{"compound": "diopside-type CaMgGe2O6", "method": "r2SCAN", "Cv (T = 50 K) [J/(mol K)]": 22, "Cv (T = 100 K) [J/(mol K)]": 71, "Cv (T = 200 K) [J/(mol K)]": 143, "Cv (T = 298 K) [J/(mol K)]": 183, "Cv (T = 600 K) [J/(mol K)]": 227, "Cv (T = 1000 K) [J/(mol K)]": 241}
{"compound": "Mg3BN3", "space_group": "#123", "method": "r2SCAN", "mean atomic volume Vat (T = 300 K) [A^3/atom]": 10.84, "mass density at 300 K [g/cm^3]": 2.75, "static bulk modulus B0 [GPa]": 124, "K(T = 0 K) [GPa]": 120, "K(T = 300 K) [GPa]": 117, "isobaric heat capacity at 300 K [J/(mol K)]": 124.6, "measured": "Mg3BN3 (P63/mmc): volume = 12.46 Å³/atom (diffraction); Mg3BN3 (hexagonal, Mg3BN3(I), low-pressure phase, P63/mmc): density = 2.4 g/cm³ (calculated from lattice parameters)"}